DFT results

r²SCAN+rVV10 predicts that a-Ge₂₆Sb₂₉Se₂₁Te₂₄ (remark: a learned potential made the glass) has a harmonic heat capacity at 100 K of 0.190 J/(g K), a harmonic heat capacity at 150 K of 0.217 J/(g K), a harmonic heat capacity at 200 K of 0.228 J/(g K), a harmonic heat capacity at 250 K of 0.234 J/(g K), a harmonic heat capacity at 300 K of 0.238 J/(g K) and a harmonic heat capacity at 400 K of 0.241 J/(g K). DFT-HSE06 gives bixbyite La₂O₃ a theoretical E_g of 4.92 eV. As measured, La2O3 (C-form, Ia-3) has an optical gap of 5.6 eV (film, onset of strong absorption, UV absorption edge). DFT-r2SCAN gives Sn₃O₄ [P4₂/mbc] (at 600 K) a frequency at which the normalised accumulated lattice thermal conductivity reaches 50% of 36 1/cm and a frequency at which the normalised accumulated lattice thermal conductivity reaches 90% of 183 1/cm. GLLB-SC predicts that K4OBr2 [I4/mmm] (+2% uniaxial strain along [110]) has a theoretical E_g of 4.39 eV. DFT-r2SCAN predicts that CaCd2 [P63/mmc] has a plasma frequency of 4.28 eV, a Fermi-surface rms average of v_F of 6.54 ×10⁵ m/s, a product of electrical resistivity ρ and carrier mean free path λ of 19.2 ×10⁻¹⁶ Ω m², a minimum plasma frequency of 4.23 eV, a plasma frequency along the direction where it is highest of 4.30 eV and a resistivity × MFP along the best axis of 19.0 ×10⁻¹⁶ Ω m². DFT-r2SCAN gives NiIr₂Zn₄ [I4/mmm] a small-sphere absorption in water over the 400–700 nm range of 19 μm²/μm³ and a small-sphere absorption in water over the 700–1350 nm range of 4.2 μm²/μm³. DFT-r2SCAN gives BaSc₂(P₂O₇)₂ [P1̄] (at 300 K) a phonon frequency at 50% of cumulative κ_lat (grain size 100 nm) of 95 1/cm and a phonon frequency at 90% of cumulative κ_lat (grain size 100 nm) of 329 1/cm. DFT-r2SCAN gives a Bi-for-Te substitution (Bi_Te) (site 1 of 5) in MgCd₂ZnTe₄ [C2] (1 in 16) a substitution energy E_sub of 2.36 eV. rev-vdW-DF2 gives Sn2TeBr2 [R-3m] a D_calc of 5.21 g/cm3 and a decomposition energy (negative if stable) of 36 meV atom⁻¹. DFT-r2SCAN gives Pd₃Pt₂In₂ [C2/m] a mean net atomic charge of Pd from Bader analysis of -0.23 e, a mean net atomic charge of Pt from Bader analysis of -0.56 e and a mean net atomic charge of In from Bader analysis of 0.91 e. HISS gives a neutral Zr monovacancy (V_Zr) in ScZrP₂ [R3̄m] (52-atom cell) a DOS within ~0.4 eV of E_F of 0.230 states/eV per atom. r²SCAN+rVV10 predicts that Fm-3m Ar(111) on P63/mmc InSe(0001) has a work per unit area to separate the interface into two free surfaces of 0.120 J m-2, a d_min (film–substrate) of 3.78 angstrom and an interface dipole potential of -0.0847 eV. HSE06 with spin–orbit coupling gives holes in palmierite-type Ba3Nb2O8 [R-3m] a thermoelectric power at 600 K and a carrier density of 1e+18 cm⁻³ of 836 μV K⁻¹, a thermoelectric power at 600 K and a carrier density of 1e+19 cm⁻³ of 638 μV K⁻¹, a thermoelectric power at 600 K and a carrier density of 1e+20 cm⁻³ of 439 μV K⁻¹ and a thermoelectric power at 600 K and a carrier density of 1e+21 cm⁻³ of 240 μV K⁻¹. r²SCAN+U gives CuO [P3₁21] a modulus of rigidity of 47 GPa and a modulus of elasticity of 128 GPa. Experiment gives CuO (C2/c) a shear modulus of 47 GPa (polycrystal, measured elastic data extrapolated to full density) and a Young's modulus of 125 GPa (polycrystal, measured elastic data extrapolated to full density). DFT-r2SCAN gives C₁₀H₁₂S₄ [P1̄] a r²SCAN bandgap excluding SOC of 1.61 eV. DFT-r2SCAN predicts that NaSb₂F₇·H₂O [P2₁/c] has a n(Sb 5s) per atom summed over filled states of 1.6, a centroid of the occupied Sb 5s PDOS (E_VBM = 0) of -5.08 eV, a n(Sb 5p) per atom summed over filled states of 1.2, a centroid of the occupied Sb 5p PDOS (E_VBM = 0) of -3.62 eV, a n(O 2p) per atom summed over filled states of 5.0 and a centroid of the occupied O 2p PDOS (E_VBM = 0) of -3.91 eV.